[GGA-PBEsol] α-Ga2O3 [No. 167], under an applied pressure of 6 GPa: lowest optical phonon frequency at Γ (imaginary shown as negative) = 159.1 cm⁻¹, mean linear expansion coefficient α at 300 K = 5.887 ×10⁻⁶ K⁻¹, macroscopic Grüneisen parameter at 300 K = 1.332, isobaric heat capacity at 300 K = 92.90 J/(mol K), third-law entropy at 298.15 K = 80.90 J/(mol K) [measured: Ga2O3 (C2/m) at ambient pressure: standard entropy = 20.23 cal/(mol K) (298 K); Ga2O3 (R-3c) at ambient pressure: linear thermal expansion coefficient = 9.347 10⁻⁶/K (along c, 273 K, constant); Ga2O3 (rhombic) at ambient pressure: heat capacity = 92.1 J/(mol K) (298 K)]
[GGA-PBEsol] ZrTiC [R3m]: lowest optical phonon frequency at Γ (imaginary shown as negative) = 227.6 cm⁻¹, mean linear expansion coefficient α at 300 K = 5.270 ×10⁻⁶ K⁻¹, macroscopic Grüneisen parameter at 300 K = 0.923, isobaric heat capacity at 300 K = 60.69 J/(mol K), third-law entropy at 298.15 K = 60.75 J/(mol K)
[PET-OMAD-S (machine-learned potential)] YScInN3 [P3m1]: lowest optical phonon frequency at Γ (imaginary shown as negative) = 107.4 cm⁻¹, mean linear expansion coefficient α at 300 K = 9.573 ×10⁻⁶ K⁻¹, linear thermal expansivity normal to the c-axis at 300 K = 10.03 ×10⁻⁶ K⁻¹, linear expansion coefficient α∥c at 300 K = 8.665 ×10⁻⁶ K⁻¹, macroscopic Grüneisen parameter at 300 K = 1.891, isobaric heat capacity at 300 K = 124.38 J/(mol K)
[PET-OMAD-S (machine-learned potential)] L12 PbPt3 [No. 221]: lowest optical phonon frequency at Γ (imaginary shown as negative) = 83.34 cm⁻¹, mean linear expansion coefficient α at 300 K = 14.21 ×10⁻⁶ K⁻¹, macroscopic Grüneisen parameter at 300 K = 3.287, isobaric heat capacity at 300 K = 101.96 J/(mol K), third-law entropy at 298.15 K = 185.08 J/(mol K)
[GGA-PBEsol] chalcopyrite AlAgSe2 [No. 122]: lowest optical phonon frequency at Γ (imaginary shown as negative) = 25.82 cm⁻¹, mean linear expansion coefficient α at 300 K = 3.681 ×10⁻⁶ K⁻¹, macroscopic Grüneisen parameter at 300 K = 0.429, isobaric heat capacity at 300 K = 92.68 J/(mol K), third-law entropy at 298.15 K = 151.44 J/(mol K)
[GGA-PBEsol] 2H-ZnSe: lowest optical phonon frequency at Γ (imaginary shown as negative) = 53.33 cm⁻¹, mean linear expansion coefficient α at 300 K = 7.193 ×10⁻⁶ K⁻¹, linear thermal expansivity normal to the c-axis at 300 K = 7.383 ×10⁻⁶ K⁻¹, linear expansion coefficient α∥c at 300 K = 6.812 ×10⁻⁶ K⁻¹, macroscopic Grüneisen parameter at 300 K = 0.799, isobaric heat capacity at 300 K = 47.54 J/(mol K) [measured: ZnSe (F-43m): linear thermal expansion coefficient = 7.57 10⁻⁶/K (CVD material), linear thermal expansion coefficient = 7 10⁻⁶/K (300 K), linear thermal expansion coefficient = 7.1 10⁻⁶/K (300 K), Grüneisen parameter = 0.75 (high-temperature value, thermal expansion), heat capacity = 48.4 J/(mol K) (Kodak Irtran 4)]
[PET-OMAD-S (machine-learned potential)] ZnLi2Ge [No. 216]: lowest optical phonon frequency at Γ (imaginary shown as negative) = 164.8 cm⁻¹, mean linear expansion coefficient α at 300 K = 27.03 ×10⁻⁶ K⁻¹, macroscopic Grüneisen parameter at 300 K = 1.575, isobaric heat capacity at 300 K = 92.64 J/(mol K), third-law entropy at 298.15 K = 114.40 J/(mol K)
[GGA-PBEsol] MgCdTe2 [No. 156]: lowest optical phonon frequency at Γ (imaginary shown as negative) = 31.21 cm⁻¹, mean linear expansion coefficient α at 300 K = 3.603 ×10⁻⁶ K⁻¹, linear thermal expansivity normal to the c-axis at 300 K = 4.357 ×10⁻⁶ K⁻¹, linear expansion coefficient α∥c at 300 K = 2.093 ×10⁻⁶ K⁻¹, macroscopic Grüneisen parameter at 300 K = 0.356, isobaric heat capacity at 300 K = 95.80 J/(mol K)
[GGA-PBEsol] epsilon-ZrH2 [No. 139]: lowest optical phonon frequency at Γ (imaginary shown as negative) = 1069 cm⁻¹, mean linear expansion coefficient α at 300 K = 5.317 ×10⁻⁶ K⁻¹, macroscopic Grüneisen parameter at 300 K = 1.212, isobaric heat capacity at 300 K = 29.667 J/(mol K), third-law entropy at 298.15 K = 33.93 J/(mol K) [measured: linear thermal expansion coefficient = 9.3 10⁻⁶/K (polycrystal, 297 to 573 K, X-ray diffraction), heat capacity = 30.96 J/(mol K) (298 K), standard entropy = 35 J/(mol K) (single crystal, 298 K)]
[PET-OMAD-S (machine-learned potential)] Cu2CaSi2 [No. 139]: lowest optical phonon frequency at Γ (imaginary shown as negative) = 120.6 cm⁻¹, mean linear expansion coefficient α at 300 K = 14.41 ×10⁻⁶ K⁻¹, macroscopic Grüneisen parameter at 300 K = 1.736, isobaric heat capacity at 300 K = 115.15 J/(mol K), third-law entropy at 298.15 K = 139.55 J/(mol K)
[GGA-PBEsol] InAg2Hf [No. 225]: lowest optical phonon frequency at Γ (imaginary shown as negative) = 112.0 cm⁻¹, mean linear expansion coefficient α at 300 K = 12.90 ×10⁻⁶ K⁻¹, macroscopic Grüneisen parameter at 300 K = 2.186, isobaric heat capacity at 300 K = 100.88 J/(mol K), third-law entropy at 298.15 K = 178.88 J/(mol K)
[PET-OMAD-S (machine-learned potential)] tetragonal TiPbO3, under an applied pressure of 10 GPa: lowest optical phonon frequency at Γ (imaginary shown as negative) = 39.88 cm⁻¹, mean linear expansion coefficient α at 300 K = 1.829 ×10⁻⁶ K⁻¹, macroscopic Grüneisen parameter at 300 K = 0.336, isobaric heat capacity at 300 K = 101.35 J/(mol K), third-law entropy at 298.15 K = 124.50 J/(mol K) [measured: TiPbO3 (P4mm) at ambient pressure: standard entropy = 112 J/(mol K) (298 K); TiPbO3 (macedonite, P4mm) at ambient pressure: heat capacity = 104.4 J/(mol K) (298.15 K); TiPbO3 (P4mm) at ambient pressure: linear thermal expansion coefficient = -6.63 10⁻⁶/K (298 to 763 K, mean coefficient of the unit-cell volume)]
[PET-OMAD-S (machine-learned potential)] A15 V3Ir [Pm-3n]: lowest optical phonon frequency at Γ (imaginary shown as negative) = 130.8 cm⁻¹, mean linear expansion coefficient α at 300 K = 6.700 ×10⁻⁶ K⁻¹, macroscopic Grüneisen parameter at 300 K = 1.645, isobaric heat capacity at 300 K = 92.32 J/(mol K), third-law entropy at 298.15 K = 109.24 J/(mol K)
[PET-OMAD-S (machine-learned potential)] Ir3Nb [No. 221]: lowest optical phonon frequency at Γ (imaginary shown as negative) = 136.2 cm⁻¹, mean linear expansion coefficient α at 300 K = 6.039 ×10⁻⁶ K⁻¹, macroscopic Grüneisen parameter at 300 K = 2.042, isobaric heat capacity at 300 K = 96.24 J/(mol K), third-law entropy at 298.15 K = 135.32 J/(mol K)
[PET-OMAD-S (machine-learned potential)] wurtzite InP [P63mc]: lowest optical phonon frequency at Γ (imaginary shown as negative) = 52.06 cm⁻¹, mean linear expansion coefficient α at 300 K = 4.764 ×10⁻⁶ K⁻¹, linear thermal expansivity normal to the c-axis at 300 K = 3.483 ×10⁻⁶ K⁻¹, linear expansion coefficient α∥c at 300 K = 7.328 ×10⁻⁶ K⁻¹, macroscopic Grüneisen parameter at 300 K = 0.612, isobaric heat capacity at 300 K = 45.40 J/(mol K) [measured: InP (F-43m): linear thermal expansion coefficient = 4.55 10⁻⁶/K, linear thermal expansion coefficient = 4.75 10⁻⁶/K (288 to 923 K), Grüneisen parameter = 0.6 (high-temperature value, thermal expansion), heat capacity = 45.8 J/(mol K); InP (sphalerite, F-43m): linear thermal expansion coefficient = 4.6 10⁻⁶/K (300 K)]
[GGA-PBEsol] rhombohedral KO3Nb [R3m]: lowest optical phonon frequency at Γ (imaginary shown as negative) = 179.1 cm⁻¹, mean linear expansion coefficient α at 300 K = 3.616 ×10⁻⁶ K⁻¹, linear thermal expansivity normal to the c-axis at 300 K = 4.133 ×10⁻⁶ K⁻¹, linear expansion coefficient α∥c at 300 K = 2.581 ×10⁻⁶ K⁻¹, macroscopic Grüneisen parameter at 300 K = 0.554, isobaric heat capacity at 300 K = 100.70 J/(mol K) [measured: KO3Nb (orthorhombic, Amm2): linear thermal expansion coefficient = 5 10⁻⁶/K (293 to 473 K, mean linear, averaged over directions); KO3Nb (phase not stated): linear thermal expansion coefficient = 6 10⁻⁶/K (273 to 473 K, mean linear coefficient)]
[PET-OMAD-S (machine-learned potential)] Ni4GeSi3 [No. 146]: lowest optical phonon frequency at Γ (imaginary shown as negative) = 108.6 cm⁻¹, mean linear expansion coefficient α at 300 K = 14.83 ×10⁻⁶ K⁻¹, macroscopic Grüneisen parameter at 300 K = 2.289, isobaric heat capacity at 300 K = 187.68 J/(mol K), third-law entropy at 298.15 K = 231.52 J/(mol K)
[PET-OMAD-S (machine-learned potential)] AuCu3-type Ga3Sc: lowest optical phonon frequency at Γ (imaginary shown as negative) = 123.8 cm⁻¹, mean linear expansion coefficient α at 300 K = 19.25 ×10⁻⁶ K⁻¹, macroscopic Grüneisen parameter at 300 K = 1.882, isobaric heat capacity at 300 K = 98.28 J/(mol K), third-law entropy at 298.15 K = 142.56 J/(mol K)
[PET-OMAD-S (machine-learned potential)] AlB2-type YB2 [P6/mmm]: lowest optical phonon frequency at Γ (imaginary shown as negative) = 349.1 cm⁻¹, mean linear expansion coefficient α at 300 K = 7.389 ×10⁻⁶ K⁻¹, linear thermal expansivity normal to the c-axis at 300 K = 8.018 ×10⁻⁶ K⁻¹, linear expansion coefficient α∥c at 300 K = 6.131 ×10⁻⁶ K⁻¹, macroscopic Grüneisen parameter at 300 K = 1.348, isobaric heat capacity at 300 K = 54.54 J/(mol K) [measured: linear thermal expansion coefficient = 9.4 10⁻⁶/K (AlB2 type, along a, 293 to 873 K), linear thermal expansion coefficient = 9.4 10⁻⁶/K (in the basal plane, 300 to 900 K), linear thermal expansion coefficient = 8.5 10⁻⁶/K (AlB2 type, along c, 293 to 873 K)]
[GGA-PBEsol] chalcopyrite GaAgTe2: lowest optical phonon frequency at Γ (imaginary shown as negative) = 31.33 cm⁻¹, mean linear expansion coefficient α at 300 K = 6.532 ×10⁻⁶ K⁻¹, macroscopic Grüneisen parameter at 300 K = 0.715, isobaric heat capacity at 300 K = 96.96 J/(mol K), third-law entropy at 298.15 K = 177.40 J/(mol K) [measured: linear thermal expansion coefficient = 4.2 10⁻⁶/K, standard entropy = 186.8 J/(mol K) (298 K, EMF)]
[PET-OMAD-S (machine-learned potential)] Ni2B [I4/mcm]: lowest optical phonon frequency at Γ (imaginary shown as negative) = 150.6 cm⁻¹, mean linear expansion coefficient α at 300 K = 10.11 ×10⁻⁶ K⁻¹, macroscopic Grüneisen parameter at 300 K = 1.989, isobaric heat capacity at 300 K = 63.00 J/(mol K), third-law entropy at 298.15 K = 62.28 J/(mol K) [measured: heat capacity = 63.6 J/(mol K) (298 K), standard entropy = 66.3 J/(mol K) (tetragonal, 298 K)]
[GGA-PBEsol] α-InCuSe2: lowest optical phonon frequency at Γ (imaginary shown as negative) = 55.09 cm⁻¹, mean linear expansion coefficient α at 300 K = 6.555 ×10⁻⁶ K⁻¹, macroscopic Grüneisen parameter at 300 K = 0.758, isobaric heat capacity at 300 K = 95.96 J/(mol K), third-law entropy at 298.15 K = 158.72 J/(mol K) [measured: linear thermal expansion coefficient = 6.6 10⁻⁶/K, standard entropy = 158.2 J/(mol K) (298.15 K, adiabatic calorimetry)]
[GGA-PBEsol] β-SrSi2: lowest optical phonon frequency at Γ (imaginary shown as negative) = 126.3 cm⁻¹, mean linear expansion coefficient α at 300 K = 14.09 ×10⁻⁶ K⁻¹, linear thermal expansivity normal to the c-axis at 300 K = 15.27 ×10⁻⁶ K⁻¹, linear expansion coefficient α∥c at 300 K = 11.74 ×10⁻⁶ K⁻¹, macroscopic Grüneisen parameter at 300 K = 1.411, isobaric heat capacity at 300 K = 70.05 J/(mol K)
[PET-OMAD-S (machine-learned potential)] ZnNaP [No. 129]: lowest optical phonon frequency at Γ (imaginary shown as negative) = 113.1 cm⁻¹, mean linear expansion coefficient α at 300 K = 26.37 ×10⁻⁶ K⁻¹, linear thermal expansivity normal to the c-axis at 300 K = 25.26 ×10⁻⁶ K⁻¹, linear expansion coefficient α∥c at 300 K = 28.61 ×10⁻⁶ K⁻¹, macroscopic Grüneisen parameter at 300 K = 1.700, isobaric heat capacity at 300 K = 72.93 J/(mol K)